DFT results

Compound & Symmetry & Case & Method & Remark & Result & measured \\
\hline
orthorhombic Al$_{6}$Mn & - & isolated Si solute atom & DFT (r2SCAN) & it replaces Al; with a chemical potential of 0.0 eV for the replaced atom & solution energy referenced to the solute's elemental chemical potential 0.30 eV & - \\
Cs$_{2}$SSe$_{2}$Si & No. 12 & - & r2SCAN+rVV10 shifted to the HSE06 gap & - & RI (long-wavelength limit) 1.97; electronic contribution to the dielectric constant 3.88; optical constant n at 589 nm 2.04; optical anisotropy Δn in the long-wavelength limit 0.133; Δn at 589 nm 0.165; Abbe coefficient 20 & - \\
CuScSb2S5 & Cmc21 & electrons & HSE06+SOC & - & (S²σ/τ)_max at T = 300 K subject to abs(S) ≥ 100 μV/K 3.0 ×10¹⁰ W/(m K² s); (S²σ/τ)_max at T = 600 K subject to abs(S) ≥ 100 μV/K 12 ×10¹⁰ W/(m K² s) & - \\
Fe$_{2}$Mn$_{2}$Ni$_{3}$ & No. 160 & external pressure of 10 GPa & DFT-PBEsol & - & magnetic moment per atom 0.4 Bohr magnetons per atom & - \\
NiScSn$_{2}$ & No. 63 & - & DFT (r2SCAN) & - & number of electrons in occupied 3d states per Sc atom 1.9; E$_{F}$-referenced center of mass of the occupied Sc 3d partial DOS -2.07 eV; number of electrons in occupied 3d states per Ni atom 9.0; E$_{F}$-referenced center of mass of the occupied Ni 3d partial DOS -2.24 eV; number of electrons in occupied 5s states per Sn atom 1.4; E$_{F}$-referenced center of mass of the occupied Sn 5s partial DOS -8.06 eV & - \\
amorphous ZrO2 & - & Te on Zr's site & hybrid DFT (HSE06) & this method missed its lab check; a learned potential made the glass & σ[ε$_{vert}$(+2→+1) − E$_{VBM}$] over sites 0.23 eV; σ[ε$_{vert}$(+1→+2) − E$_{VBM}$] over sites 0.25 eV; σ[ε$_{vert}$(+1→0) − E$_{VBM}$] over sites 0.21 eV; σ[ε$_{vert}$(0→+1) − E$_{VBM}$] over sites 0.20 eV; σ[ε$_{vert}$(-1→0) − E$_{VBM}$] over sites 0.31 eV & - \\
a-(In$_{2}$O$_{3}$)$_{0.22}$(SnO$_{2}$)$_{0.427}$(SiO$_{2}$)$_{0.354}$ & - & - & DFT (r2SCAN) & a learned potential made the glass & static dielectric constant 11.573 & - \\
film of tetragonal Zr$_{3}$Te(110) on cubic AlAs(110) & - & - & r2SCAN+rVV10 & this method failed a lab check: work of separation & work of separation per unit area 3.06 J m⁻² & - \\
Ag$_{6}$F$_{8}$Zn & No. 148 & - & DFT (r2SCAN) & - & Fröhlich coupling constant α for electrons 2.69; electron-polaron binding energy E$_{b}$ 89 meV; e⁻ polaron eff. mass 0.84 m_e; effective LO phonon energy ħω_LO 32 meV & - \\
CLaY & No. 59 & - & r2SCAN+rVV10 & - & unscreened free-carrier plasma energy ħω_p 2.68 eV; minimum principal-axis bare plasma energy ħω_p,min 1.83 eV; first (lowest) plasmon energy 5.31 eV; fraction of incident sunlight absorbed by an opaque specimen 57 %; light transmittance τ$_{v}$ of a 10 nm layer 35 %; width of the hyperbolic frequency range 0.00 eV & - \\
rocksalt CeP & - & - & hybrid DFT (HSE06) & - & size of the largest magnetic moment inside any cerium atomic sphere 0.98 μB & ordered moment = 0.8 μB (for Ce, at a low temperature) \\
Ga$_{2}$S$_{2}$Te$_{2}$Zn & No. 5 & - & r2SCAN+rVV10 & - & effective mass of holes in the a direction 0.14 m_e; b-axis hole mass m$_{h}$,b 1.3 m_e; hole effective mass perpendicular to the ab plane 9.3 m_e & - \\
Mn₂CeRaO₅ & P4/mmm, No. 123 & - & r2SCAN+U & - & Ce magnetic moment 0.70 μB & - \\
LaAuGa3 & I4mm & - & DFT (r2SCAN) & - & lanthanum electric field gradient (V$_{zz}$) 6.28 ×10²¹ V/m²; EFG asymmetry parameter η at the La site 0.00; magnitude of the La quadrupole coupling constant 31.3 MHz; frequency of the uppermost La NQR line 6.70 MHz & - \\
Föppl-structure Li$_{2}$O$_{2}$ (10$\bar{1}$1) surface & - & terminated by half a plane of Li, with Li and O beneath, from the bulk band edges & hybrid DFT (HSE06) & - & surface ionisation energy 4.5 eV & - \\
CuMgRbTe$_{2}$ & No. 119 & - & DFT-PBEsol & - & theoretical density 4.932 g/cm^3; ⟨d$_{NN}$⟩ 2.941 angstrom; lattice parameter a 4.358 angstrom; c-axis lattice parameter 15.19 angstrom; average nearest-neighbor distance at the 8-coordinate Cu site 2.910 angstrom & - \\
AgCKO$_{3}$ & No. 73 & - & DFT (r2SCAN) & - & potassium electric field gradient (V$_{zz}$) 0.95 ×10²¹ V/m²; EFG asymmetry parameter η at the K site 0.41; magnitude of the K quadrupole coupling constant 1.39 MHz; frequency of the uppermost K NQR line 0.713 MHz; silver electric field gradient (V$_{zz}$) -18.0 ×10²¹ V/m²; EFG asymmetry parameter η at the Ag site 0.00 & - \\
La$_{2}$Pt$_{4}$ScSi$_{3}$ & No. 115 & - & DFT (r2SCAN) & - & magnitude of the Sc quadrupole coupling constant 21.8 MHz; frequency of the uppermost Sc NQR line 4.67 MHz & - \\
Co₃MnYB & P6/mmm, No. 191 & - & DFT (r2SCAN) & - & formation energy -0.3 eV/atom & - \\
Pd$_{2}$Sc$_{3}$Sn$_{4}$ & No. 174 & - & PET-OMAD-S (machine-learned potential) & - & bulk modulus B$_{0}$ 91 GPa & - \\
KNpO$_{6}$V & No. 5 & - & DFT (r2SCAN) & - & unsigned on-site spin magnetic moment (Np, w/ SOC) 0.74 μB; spin contribution to the total magnetic moment with SOC 0.93 μB per formula unit & - \\
AlScZn$_{11}$ & No. 12 & - & DFT (r2SCAN) & - & density of states at the Fermi level 0.23 per eV per atom & - \\
BrCl$_{2}$K$_{3}$ (10$\bar{1}$2) surface & No. 164 & - & DFT (r2SCAN) & - & surface ionisation energy 6.1 eV & - \\
PdPt$_{6}$Sb & No. 123 & - & DFT (r2SCAN) & - & palladium electric field gradient (V$_{zz}$) -4.33 ×10²¹ V/m²; EFG asymmetry parameter η at the Pd site 0.00; magnitude of the Pd quadrupole coupling constant 69.0 MHz; frequency of the uppermost Pd NQR line 20.7 MHz; antimony electric field gradient (V$_{zz}$) -2.71 ×10²¹ V/m²; EFG asymmetry parameter η at the Sb site 0.00 & - \\
Hf(0001)–single-layer PtS$_{2}$ interface & - & - & r2SCAN+rVV10 & the sheet didn't stay whole & work of separation without relaxation 5.30 J m⁻²; interface distance d 1.91 angstrom; work function Φ of the contact 4.57 eV; vacuum level shift on adding the 2D layer 0.815 eV & - \\
Pb2Te3 & C2/c & - & r2SCAN+SOC & - & r2SCAN band gap with spin-orbit coupling 0.28 eV & - \\
Cr$_{2}$FeO$_{8}$Sr & No. 164 & - & optB88-vdW & - & DOS within ~0.4 eV of E$_{F}$ 0.272 states/eV per atom; near-E$_{F}$ spin polarization -98.64 %; highest spin magnetic moment among all atomic sites 3.558 μB & - \\
CdRb$_{2}$Se$_{4}$Th & No. 10 & - & r2SCAN+rVV10 & - & energy above hull (E$_{hull}$) 40 meV per atom; cohesive energy E$_{c}$ 4.03 eV/atom; theoretical density 5.58 g/cm^3; E$_{form}$ (SOC) -1.512 eV/atom & - \\
C$_{4}$Hf$_{5}$N & No. 71 & - & MACE-MPA-0 (machine-learned potential) & - & volume 12 Å^3/atom & - \\
CsFeI$_{3}$ & No. 15 & - & r2SCAN+U+rVV10 & - & Cs-projected ⟨ω$_{ph}$⟩ 42 cm^-1; Fe-projected ⟨ω$_{ph}$⟩ 126 cm^-1; I-projected ⟨ω$_{ph}$⟩ 72 cm^-1 & - \\
AgBr$_{5}$ClCs$_{2}$Pb & No. 107 & - & rev-vdW-DF2 & doubtful: it includes the strain energy of another functional's geometry & formation energy -1.4 eV/atom & - \\
K$_{3}$S$_{4}$W & No. 217 & - & MS-B86bl & - & formation energy -0.9 eV/atom & - \\